DFT-HSE06 predicts that S on O's site in CaSe2O5 (Pbca) (site 8c at 0.24 0.13 0.77) has a (2+/0) CTL above the VBM of 0.90 eV and a (2+/0) CTL below the CBM of 4.00 eV.

DFT-PBEsol predicts that Pt2Rh (I4/mmm) has an electron-phonon resistivity at 300 K of 9.1 μΩ cm.

r2SCAN+rVV10 gives Rb2SiS3 (C2/m) (300 K) a median free path ℓ of the phonons that carry heat of 8.9 nm, a median vg (heat carriers) of 1.9 km/s and a κ-weighted median phonon relaxation time of 3.7 ps.

r2SCAN shifted to the HSE06 gap gives Ba4CN4 (Pnma) a calculated absorption onset relative to the band gap of 0.34 eV, a lowest photon energy with direct absorption coefficient α_dir ≥ 10 μm⁻¹ of 2.68 eV, a direct absorption coefficient at 589 nm of 0.00 per μm and a maximum theoretical PV efficiency for a 0.5-micrometer-thick absorber (direct absorption only) of 13.5 %.

DFT-PBEsol predicts that Ag3Au2 (R-3m) has an E_form of -0.04 eV atom⁻¹.

DFT-HSE06 gives ScZrRhCu (F-43m) a wavenumber of the lowest-lying optical phonon at the Brillouin zone centre (negative if imaginary) of 74.45 cm⁻¹.

PET-OMat (a learned potential that was trained on PBE), at its own relaxed structure and not DFT's predicts that Al2Fe3Si4 (Cmcm) has an E_form of -0.42 eV atom⁻¹.

DFT-PBEsol predicts that PtZrGe (Pnma) has a volume of 16.8 A^3/atom. Experiment gives it a volume of 16.91 Å³/atom (295 K, diffraction).

r2SCAN with spin–orbit coupling gives BiAs3S6 (P2_1/m) (remark: The undoped crystal's own electrons and holes change the coefficient by 10 μV/K or more up to 10¹⁹ per cm³ at 900 K, and the second set's often at heavier doping and lower temperature too. Those values hang on the gap, and on giving electrons and holes the same relaxation time. r2SCAN usually makes a gap too narrow. HSE06 gives these bands a gap of 1.26 eV) an intrinsic conductivity normalised by the relaxation time τ at 600 K of 0.0017 ×10¹⁸ per Ω m s and an intrinsic conductivity normalised by the relaxation time τ at 900 K of 0.046 ×10¹⁸ per Ω m s.

DFT-r2SCAN predicts that InCr5Se8 (C2/m) has a net spin moment of 1.07 μ_B/atom.

DFT-r2SCAN predicts that BaRu2O8 (C2/m) has an average atomic basin volume of barium from Bader analysis of 24.2 Å^3, an average atomic basin volume of ruthenium from Bader analysis of 11.4 Å^3 and an average atomic basin volume of oxygen from Bader analysis of 16.2 Å^3.

r2SCAN+rVV10 predicts that HfO0.839N0.774 glass (remark: a learned potential made the glass) has an average Born effective charge of Hf of 4.92 e, an average Born effective charge of N of -3.37 e and an average Born effective charge of O of -2.76 e.

DFT-HSE06 predicts that a nitrogen substitutional on oxygen in TiGeO4 (P2_1/c) (4e site (0.35, 0.7, 0.66)) has a (0/−) CTL above the VBM of 1.71 eV and a (0/−) CTL below the CBM of 1.52 eV.

DFT-HSE06 gives Cs2SiSe3 (C2/m) a calculated lowest direct bandgap of 3.26 eV and a calculated E_gap with SO coupling of 3.16 eV.

DFT-r2SCAN predicts that Pd15MnTi4 (P4/mmm) has a main component Vzz of the EFG tensor at Mn of 0.76 ×10²¹ V/m², a Mn-site field-gradient asymmetry parameter of 0.00, an absolute value of the nuclear quadrupole coupling constant of manganese of 6.05 MHz and a frequency of the uppermost Mn NQR line of 1.81 MHz.

r2SCAN shifted to the HSE06 gap gives EuYSi2O7 (C2) a lowest photon energy with direct absorption coefficient α_dir ≥ 1 μm⁻¹ of 3.46 eV, a calculated absorption onset relative to the band gap of 0.00 eV, a lowest photon energy with direct absorption coefficient α_dir ≥ 10 μm⁻¹ of 3.48 eV, a direct absorption coefficient at 589 nm of 0.00 per μm and a maximum theoretical PV efficiency for a 0.5-micrometer-thick absorber (direct absorption only) of 1.4 %.